Calculated properties

When rhombohedral NaOs4Sb9Te3 (R3) (temperature: 300) is calculated with Boltzmann equation in PET-MAD, on a structure that the potential relaxed and DFT didn't, the mean lattice thermal conductivity at 300 K by the Boltzmann equation in a learned potential is 4.75 W/(m K), the lattice thermal conductivity in its best direction at 300 K by the Boltzmann equation in a learned potential is 5.08 W/(m K), the lattice thermal conductivity in its worst direction at 300 K by the Boltzmann equation in a learned potential is 4.58 W/(m K), the ratio of the best direction's lattice thermal conductivity to the worst's at 300 K by the Boltzmann equation in a learned potential is 1.11, the mean lattice thermal conductivity with one isotope of each element at 300 K by the Boltzmann equation in a learned potential is 4.77 W/(m K) and the mean width of the phonons, as a share of their frequency, at 300 K by the Boltzmann equation in a learned potential is 0.72 %.
We ran r2SCAN meta-GGA on Ag5Mg3F12 (P-62m) and found that its states at the Fermi level per eV per atom of its element (Ag 4d) is 1.21 and its states at the Fermi level per eV per atom of its element (F 2p) is 0.19.
When amorphous Sb42As11Se47 is calculated with r2SCAN+rVV10 (remark: a learned potential made the glass), the density is 5.31 g/cm³.
When tetragonal Ce2CrIrP2O2 (P-4m2) is calculated with r2SCAN meta-GGA, the electrons per atom (filled shells, Ir 5d) is 8.0, the band centre from the Fermi level (filled shells, Ir 5d) is -3.84 eV, the electrons per atom (filled shells, P 3p) is 3.6, the band centre from the Fermi level (filled shells, P 3p) is -4.39 eV, the electrons per atom (filled shells, O 2p) is 4.6 and the band centre from the Fermi level (filled shells, O 2p) is -4.82 eV.
When rock salt SrS (Fm-3m) (+1.6% uniaxial strain along [111]) is calculated with HSE06 hybrid DFT, the theoretical band gap is 3.46 eV. Experiment gives unstrained SrS (Fm-3m) a band gap of 4.1 eV.
We ran r2SCAN meta-GGA on Sc3Pd (Pnma) and found that its resistivity times mean free path along worst axis is 27.2 ×10⁻¹⁶ Ω m².
When tetragonal Ba2Zn3InGa4 (P-4m2) is calculated with r2SCAN meta-GGA, the unscreened plasma energy of free electrons is 4.94 eV, the least unscreened plasma energy over polarisations is 3.78 eV, the lowest plasmon is 11.24 eV, the sunlight absorbed by an opaque piece is 39 %, the daylight through a 10 nm film is 24 % and the width of hyperbolic range is 0.00 eV.
We ran DFT (PBEsol) on V2GaC MAX phase and found that its density of states within about 0.2 eV of the Fermi level is 0.564 states/eV per atom, its shear modulus (Hill average) is 134.8 GPa, its Young's modulus (Hill average) is 327.1 GPa, its elastic constant C11 is 358.2 GPa, its elastic constant C12 is 81.32 GPa and its elastic constant C13 is 126.7 GPa.
We ran r2SCAN meta-GGA on monoclinic Pd3InSb2 (P21/m) and found that its states at the Fermi level is 0.32 per eV per atom.
When triclinic C16H40As2N2Se6 (P-1) is calculated with r2SCAN+rVV10, the mean electron effective mass is 3.30 electron masses.
We ran DFT-LDA on trigonal Sc6O (P-31m) and found that its volume is 19.3 Å³ per atom.
When a nickel-on-lithium substitution (NiLi) in rhombohedral Li7TaO6 (R3) (site 9b at 0.02 0.73 0.56) is calculated with r2SCAN with HSE06 band edges, the emission width at 300 K (hole capture at charge 0) is 0.79 eV.
We ran r2SCAN meta-GGA on tetragonal PrB4 (P4/mbm) and found that its states at the Fermi level is 0.091 per eV per atom.
We ran r2SCAN meta-GGA on rhombohedral Ag2AuZn3 (R-3m) and found that its density of states within about 0.2 eV of the Fermi level is 0.280 states/eV per atom, its Drude plasma energy (mean over directions) is 7.278 eV, its Drude plasma energy (in the basal plane) is 7.233 eV, its resistivity times mean free path, ρλ (mean over directions) is 10.29 10⁻¹⁶ Ω m², its resistivity times mean free path, ρλ (in the basal plane) is 10.20 10⁻¹⁶ Ω m² and its resistivity times mean free path, ρλ (along c) is 10.50 10⁻¹⁶ Ω m².
We ran r2SCAN+rVV10 on orthorhombic CuSiO3 (Pmma) and found that its mean Bader charge (Cu) is 1.26 e, its mean Bader charge (Si) is 3.32 e and its mean Bader charge (O) is -1.53 e.
When Na3POSe3 (Cmc21) is calculated with r2SCAN meta-GGA, the electron density of states mass is 0.52 m_e, the effective density of conduction states at 300 K is 9.3e+18 per cm³, the distance to the next conduction band is 0.13 eV, the hole mass is 3.0 m_e, the hole density of states mass is 5.3 m_e and the effective density of valence states at 300 K is 3.1e+20 per cm³.